triclinic sodium lithium copper oxide (NaLiCu₂O₄) (P1̄, #2) | DFT-r2SCAN | static dielectric constant 13
rhombohedral sodium lithium vanadium oxide (NaLiV₂O₆) (R3, #146) | DFT-r2SCAN | volume 10 Å^3/atom [experiment: NaLiV2O6 (C2/c): volume = 13.27 Å³/atom (diffraction)]
CuAl2S4, sheet, two layers, turned 180°, S over S | PBEsol+D3(BJ) | density of states within about 0.2 eV of the Fermi energy 0.303 states/eV per atom | interlayer binding energy of the bilayer 0.685 J/m²
K2CuAuCl6 (P-1) | r2SCAN+rVV10 | total magnetic moment per atom 0.0 μB/atom
cubic neodymium sulfide (NdS) (Fm3̄m, #225) | DFT-PBE | density 6.14 g/cc | energy above the lowest-energy combination of other phases -144 meV atom⁻¹ | electronic DOS g(E_F) 0.47 per eV per atom [experiment: density = 6.23 g/cm³ (x-ray)]
trigonal intermetallic CaLu₂Au₃ (P3̄m1, #164) | DFT-r2SCAN | density 12.33 g/cc | energy above the lowest-energy combination of other phases 26 meV atom⁻¹ | atomization energy per atom 4.38 eV atom⁻¹ | electronic DOS g(E_F) 0.41 per eV per atom
filled skutterudite Fe₄P₁₂Sm | DFT-r2SCAN (remark: 4f moments left out) | total magnetic moment per atom 0.0 μB/atom
rhombohedral rubidium palladium arsenide (RbPd₄As₂) (R3̄m, #166) | DFT-r2SCAN | density 7.50 g/cc | atomization energy per atom 3.67 eV atom⁻¹ | electronic DOS g(E_F) 0.56 per eV per atom
RhSbS (P213) | DFT-r2SCAN | static dielectric constant 23
rhombohedral Br₃CsGe (R3m, #160) | DFT-r2SCAN | electronic contribution to the dielectric constant from r2SCAN 5.07
orthorhombic CSeW (Pmn2₁, #31), two-dimensional crystal, N = 2 layers | PBE+D3(BJ) | cleaving energy 0.7 J/m²
tetragonal intermetallic CuAl (P4/mmm, #123) | DFT-r2SCAN | density 5.82 g/cc | energy above the lowest-energy combination of other phases 70 meV atom⁻¹ | atomization energy per atom 3.91 eV atom⁻¹ | electronic DOS g(E_F) 0.27 per eV per atom [experiment: CuAl (body-centered orthorhombic): density = 5.13 g/cm³]